We ran HSE06 on ordered NaSr0.5Ca0.5Sb (P-4m2) (periodic 4/4 multilayer) and found that its calculated VBM–CBM gap is 2.1 eV.
As measured, BaO (Fm-3m) has a cohesive energy of 5.04 eV per atom (with the zero-point motion left in, extrapolated to 0 K, from enthalpies of formation and atomisation). As measured, BaO (halite, Fm-3m) has a density of 6.09 g/cm³ (calculated from molar volume). When BaO (P63/mmc) is calculated with r2SCAN+rVV10, the formation energy relative to the convex hull is 69 meV per atom, the cohesive energy Ec is 5.30 eV/atom and the ρ is 5.19 g/cm3.
We ran HSE06 on RaS (P63/mmc) and found that its volume per atom is 35 Å3/atom.
We ran r2SCAN+SOC on Fe3NiRh4 (Pmmm) and found that its nickel orbital moment m_orb for S ∥ c is 0.078 μ_B and its Ni orbital moment for magnetization along the b axis is 0.095 μ_B.